{"formula": "NaLaCuTe4", "sg": "P4/nmm, no. 129", "xc": "DFT-r2SCAN", "D_calc [g/cm³]": 6.08, "energy above the convex hull of competing phases [meV per atom]": 13, "cohesive energy [eV atom⁻¹]": 3.54, "density of states at the Fermi energy [per eV per atom]": 0.37}
{"formula": "MoO(OH)3", "sg": "P1, no. 1", "xc": "r2SCAN+U+rVV10", "atomic volume [Å^3/atom]": 9.5}
{"formula": "sodium thallide", "sg": "Cmcm, no. 63", "xc": "DFT-r2SCAN", "atomic volume [Å^3/atom]": 29.4, "experimental value": "NaTl (Fd-3m): volume = 26.19 Å³/atom (diffraction)"}
{"formula": "Pt2Ga3", "sg": "P-3m1", "xc": "PET-OMAD-S (machine-learned potential)", "formation energy from the elements [eV atom⁻¹]": -0.60}
{"formula": "LaPtSi2", "sg": "Cmcm, no. 63", "xc": "DFT-r2SCAN", "D_calc [g/cm³]": 8.23, "cohesive energy [eV atom⁻¹]": 5.84, "density of states at the Fermi energy [per eV per atom]": 0.33}
{"formula": "Bi4Sb2TeS8", "case": "2D sheet", "xc": "DFT-PBEsol", "formation energy from the elements [eV atom⁻¹]": -0.29}
{"formula": "potassium fluoroselenite", "sg": "P2_1/m, no. 11", "xc": "DFT-r2SCAN", "D_calc [g/cm³]": 3.06, "energy above the convex hull of competing phases [meV per atom]": -31, "cohesive energy [eV atom⁻¹]": 3.64}
{"formula": "HgAu2S2", "sg": "P2_1, no. 4", "xc": "DFT-r2SCAN", "formation energy from the elements [eV atom⁻¹]": -0.16}
{"formula": "LiVCl3", "sg": "R3c, no. 161", "case": "transition: Curie", "xc": "r2SCAN+U fit to orders, Monte Carlo", "Curie temperature from energy mapping [K]": 17}
{"formula": "K2NaSb", "sg": "P4/nmm, no. 129", "xc": "DFT-HSE06", "theoretical direct band gap [eV]": 1.44}
{"formula": "ordered ZnS0.5Se0.5", "sg": "P3m1, no. 156", "case": "(0001) biaxial strain, ε = +0.8%", "xc": "Stillinger-Weber (force field)", "remark": "without LO-TO splitting", "maximum zone-center phonon frequency (no LO-TO splitting) [cm-1]": 442}
{"formula": "PtCu", "sg": "P-6m2, no. 187", "xc": "DFT-PBEsol", "formation energy from the elements [eV atom⁻¹]": -0.13}
{"formula": "Sn2S2SeTe", "sg": "P3m1, no. 156", "case": "uniaxial strain ∥ [0001]: -0.5%", "xc": "revPBE+D3(BJ)", "theoretical Eg [eV]": 0.00}
{"formula": "YMn4Sn2", "sg": "P42/mnm", "xc": "DFT-r2SCAN", "largest atom-resolved magnetic moment [μ_B]": 3.92, "magnetization [T]": 0.00, "magnitude of the spin polarization at the Fermi level [%]": 0.0, "energy of the lowest non-ferromagnetic order relative to the ferromagnetic state [meV per magnetic atom]": -103}
{"formula": "copper ferrite", "sg": "Cm, no. 8", "xc": "DFT-r2SCAN", "magnetic moment per atom [μB per atom]": 0.42, "experimental value": "CuFe2O4 (inverse spinel, Fd-3m): saturation moment per atom = 0.186 μB"}
{"formula": "Ca2NiIrN2", "sg": "I4/mmm", "xc": "r2SCAN+rVV10", "formation energy from the elements [eV atom⁻¹]": -0.78}
{"formula": "V2O4·H2O", "sg": "Fmm2, no. 42", "xc": "r2SCAN+U", "formation energy from the elements [eV atom⁻¹]": -1.87}
{"formula": "MgHg2S3", "sg": "I-4m2", "xc": "HSE06@PBE", "theoretical Eg [eV]": 1.46}
{"formula": "TaMo", "sg": "Pm-3m", "xc": "DFT-r2SCAN", "EPC constant λ": 0.272, "electron mean free path (EMFP) at 300 K [nm]": 15.51}
{"formula": "YGa2N3", "sg": "P3m1, no. 156", "case": "neutral yttrium vacancy (VY), supercell of 24 atoms", "xc": "DFT-HSE06", "theoretical width of the largest electronic gap close to EF [eV]": 1.897, "theoretical occupied-unoccupied gap [eV]": 1.897, "cell spin magnetic moment [μ_B]": 1, "max. atomic spin moment ms [μ_B]": 0.210}
{"formula": "CsCl-type ruthenium aluminide", "xc": "DFT-PBEsol", "frequency of the highest optical mode at Γ in the computed cell [cm-1]": 363.1, "Poisson's ratio (Voigt–Reuss–Hill average)": 0.278, "longitudinal wave speed cL in a polycrystal [km/s]": 6.806, "transverse elastic wave velocity in the polycrystal [km/s]": 3.772, "θD from elastic constants [K]": 529.5, "experimental value": "Poisson's ratio = 0.28 (polycrystal, experimental column of Table 8)"}
{"formula": "ordered Mg0.5Zn0.5Te", "sg": "P3m1, no. 156", "xc": "DFT-PBEsol", "θD from elastic constants [K]": 194.2}
{"formula": "ScMnCo3Ni", "sg": "R3m, no. 160", "xc": "DFT-r2SCAN", "magnetic moment per atom [μB per atom]": 1.45}
{"formula": "Ba2CdAs2", "sg": "Cmc2_1, no. 36", "case": "neutral cadmium vacancy (VCd), Cd-rich conditions", "xc": "DFT-r2SCAN", "ΔEf [eV]": 2.12}
{"formula": "zinc chloride", "sg": "R-3m, no. 166", "xc": "PBE+D3(BJ)", "εs": 9.4}
{"formula": "KScTe2", "sg": "R-3m", "xc": "DFT-r2SCAN", "D_calc [g/cm³]": 4.32, "energy above the convex hull of competing phases [meV per atom]": -70, "cohesive energy [eV atom⁻¹]": 3.84}
{"formula": "MgZnTiO4", "sg": "Imma, no. 74", "xc": "DFT-HSE06", "theoretical direct band gap [eV]": 3.98, "D_calc [g/cm³]": 4.49}
{"formula": "LiIn2SbO6", "sg": "Pmn2_1, no. 31", "xc": "DFT-r2SCAN", "shear modulus of elasticity [GPa]": 64.3, "Young's modulus [GPa]": 168}
{"formula": "Ca2CeYO5", "sg": "Cmcm, no. 63", "xc": "r2SCAN+U", "remark": "the magnetic order is undecided", "magnetic moment per atom [μB per atom]": 0.11}
{"formula": "RaGaAl", "sg": "P-6m2, no. 187", "xc": "DFT-PBEsol", "magnetic moment per atom [μB per atom]": 0.00}
{"formula": "KBiO2", "sg": "C2/c, no. 15", "xc": "DFT-r2SCAN", "D_calc [g/cm³]": 6.09, "energy above the convex hull of competing phases [meV per atom]": -51, "cohesive energy [eV atom⁻¹]": 3.70}
{"formula": "Nb2CSb", "sg": "P6_3/mmc, no. 194", "xc": "DFT (LDA)", "magnetic moment per atom [μB per atom]": 0.00}